Benchmark for hexagonal CrSi2

C13. Measurements give 82.6 GPa (single crystal). Calculations give 121.5 GPa with PET-OMAD-S (machine-learned potential), 111.8 GPa with DFT-PBEsol, 112 GPa with DFT-r2SCAN, 107.6 GPa with PW91, 136 GPa with MACE-MPA-0 (machine-learned potential) and 105 GPa with DFT-PBE.

Shear modulus. Measurements give 147 GPa and 153.3 GPa (single crystal). Calculations give 179 GPa with r²SCAN+rVV10, 152.8 GPa with PW91, 184 GPa with DFT-HSE06, 138.7 GPa with MACE-MPA-0 (machine-learned potential), 173 GPa with DFT (LDA), 176 GPa with DFT-r2SCAN, 157 GPa with DFT-PBE, 142.2 GPa with PET-OMAD-S (machine-learned potential) and 167.2 GPa with DFT-PBEsol.

C44. In the lab it is 149.1 GPa (single crystal). Calculations give 169 GPa with DFT-r2SCAN, 129.4 GPa with PET-OMAD-S (machine-learned potential), 150.8 GPa with PW91, 144.7 GPa with MACE-MPA-0 (machine-learned potential), 160.2 GPa with DFT-PBEsol and 154.8 GPa with DFT-PBE.

Entropy at 300 K. In the lab it is 58.6 J/(mol K) (standard entropy, 298 K) and 13.96 cal/(mol K) (standard entropy, 298 K). Calculations give 50.64 J/(K mol CrSi2) with DFT-r2SCAN, 53.73 J/(K mol CrSi2) with PET-OMAD-S (machine-learned potential) and 52.14 J/(K mol CrSi2) with DFT-PBEsol.

Electronic dielectric constant. Experiment gives 28.1 and 30. Calculations give 20.6 with r²SCAN shifted to the HSE06 gap, 23.5 with DFT-HSE06 and 26.78 with DFT-r2SCAN.

Bulk modulus. Experiment gives 172 GPa (single crystal). Calculations give 219 GPa with r²SCAN+rVV10, 211.2 GPa with DFT-PBEsol, 205.7 GPa with MACE-MPA-0 (machine-learned potential), 220 GPa with DFT (LDA), 216 GPa with DFT-r2SCAN, 194.7 GPa with PW91, 194.8 GPa with DFT-PBE, 226 GPa with DFT-HSE06 and 201.5 GPa with PET-OMAD-S (machine-learned potential).

C12. Experiment gives 45.3 GPa (single crystal). Calculations give 64.78 GPa with DFT-PBE, 68.37 GPa with PW91, 71.6 GPa with DFT-r2SCAN, 73.65 GPa with DFT-PBEsol, 70.01 GPa with PET-OMAD-S (machine-learned potential) and 84.39 GPa with MACE-MPA-0 (machine-learned potential).

C11. Measurements give 372.2 GPa (single crystal). Calculations give 402.5 GPa with PET-OMAD-S (machine-learned potential), 434.5 GPa with DFT-PBEsol, 393.3 GPa with PW91, 399.5 GPa with DFT-PBE, 365 GPa with MACE-MPA-0 (machine-learned potential) and 453 GPa with DFT-r2SCAN.

Lattice constant c. Experiment gives 6.35 Å (C40). Calculations give 6.276 Å with PBE0, 6.443 Å with vdW-DF2, 6.249 Å with HSEsol, 6.316 Å with DFT-PBEsol, 6.361 Å with DFT-PBE, 6.371 Å with optB88-vdW, 6.27 Å with DFT (LDA), 6.294 Å with PBE+D3, 6.433 Å with BLYP, 6.337 Å with B3LYP, 6.305 Å with AM05, 6.306 Å with r²SCAN+rVV10, 6.316 Å with DFT-r2SCAN and 6.276 Å with DFT-HSE06.

Highest zone-center phonon (calculated without LO-TO splitting). In the lab it is 456 cm⁻¹ (the highest Raman-active mode, at 295 K, by Raman spectroscopy, on a single crystal). Calculations give 409.1 cm⁻¹ with MACE-MPA-0 (machine-learned potential), 511.1 cm⁻¹ with DFT-HSE06, 465.9 cm⁻¹ with DFT-PBE, 390.8 cm⁻¹ with SevenNet-l3i5 (machine-learned potential), 470 cm⁻¹ with PET-MAD-S 1.6 (machine-learned potential), 423.4 cm⁻¹ with BLYP, 491.2 cm⁻¹ with DFT-r2SCAN, 356.4 cm⁻¹ with SevenNet-0 (machine-learned potential), 483.3 cm⁻¹ with DFT-PBEsol, 451.5 cm⁻¹ with optB88-vdW, 467 cm⁻¹ with PET-OMAD-S (machine-learned potential), 486.1 cm⁻¹ with DFT (LDA) and 482.9 cm⁻¹ with vdW-DF-cx.